* ZnCoCr₃AlSe₈ (R3m, #160): r2SCAN meta-GGA (remark: not the ground state) E_f -0.80 eV atom⁻¹
* Pt₅Al₃ (Cmmm, #65): PET-OMat-S (machine-learned potential) E_f -0.91 eV atom⁻¹; vs expt.: Pt5Al3 (Pbam): formation enthalpy -704 kJ/mol (quoted from the de Boer and Pretorius compilations)